Calculated properties

| compound | space group | case | functional | result | experimental value |
|---|---|---|---|---|---|
| rhombohedral Ag5IO6 | R-3c | on the r2SCAN structure | evGW0 | theoretical Eg (direct) 1.31 eV | band gap = 1.4 eV (optical) |
| orthorhombic CaCuGa4 | Cmcm | - | r2SCAN meta-GGA | electric field gradient (EFG) Vzz at calcium nuclei 1.45 ×10²¹ V/m²; quadrupole asymmetry parameter for calcium 0.10; magnitude of CQ(Ca) 1.43 MHz; Ca NQR frequency ν_NQR (highest line) 0.306 MHz; electric field gradient (EFG) Vzz at copper nuclei -0.15 ×10²¹ V/m²; quadrupole asymmetry parameter for copper 0.80 | - |